Calculated properties

compound  space group  system  observed  functional  result
cubic Ti2MnRh  Fm-3m  -  -  r2SCAN  calculated density 7.62 g/cc; decomposition energy (negative if stable) 52 meV per atom; E_coh 5.04 eV/atom; density of states at the Fermi energy 0.24 per eV per atom
cubic KBaBi2O6  Fm-3m  -  -  r2SCAN  smallest principal plasma frequency ħω_p 3.98 eV; solar absorptance of a flat surface 55 %; −Re(ε)/Im(ε) at a wavelength of 633 nm 0.00; optical reflectivity at a wavelength of 633 nm 5 %; T_vis (daylight, 10 nm thick film) 84 %; difference in reflectivity between polarization directions at a wavelength of 633 nm 0 points
SrCuAlS3  Cmcm  -  -  DD-r²SCANH with spin-orbit coupling  computed energy band gap 2.4 eV
trigonal LiBaCu2Sb2  P-3m1  -  -  r2SCAN  maximum phonon frequency ω_max at the Gamma point (no NAC) 287 cm⁻¹; wavenumber of the softest optical phonon 52 cm⁻¹; in-phase vibration frequency of Ba and its periodic replicas 79 cm⁻¹
Ni2ZrGa  P63/mmc  -  -  r2SCAN  calculated density 8.04 g/cc; E_coh 5.07 eV/atom; density of states at the Fermi energy 0.63 per eV per atom
HgSeO2F  P-1  -  -  r2SCAN  volume 21 Å^3/atom
galena (PbS)  -  P = 1.5 GPa  PbS (Fm-3m) at ambient pressure: volume 25.91 Å³/atom (150 K, diffraction)  r2SCAN  volume 26 Å^3/atom
TiRu3  Pm-3m  -  -  r2SCAN  calculated density 10.41 g/cc; decomposition energy (negative if stable) 215 meV per atom; E_coh 6.10 eV/atom; density of states at the Fermi energy 1.05 per eV per atom
Cs2HfTe3  Cmcm  -  -  HSE06  computed energy band gap 1.6 eV
orthorhombic CoRhNi2Cu2  Pmm2  (1,1) superlattice  -  PBEsol  calculated density 9.920 g/cc; average nearest-neighbour interatomic distance 2.461 Å; lattice parameter a 2.543 Å; unit cell dimension b 3.510 Å; unit cell dimension c 7.622 Å; mean nearest-neighbour (NN) distance of cobalt for a coordination number of 12 2.490 Å
rhombohedral NaGeP  R3m  -  -  r²SCAN+rVV10  volume 22 Å^3/atom
orthorhombic CdUO4  Cmmm  -  -  r²SCAN+D4  E_f -2.7 eV/atom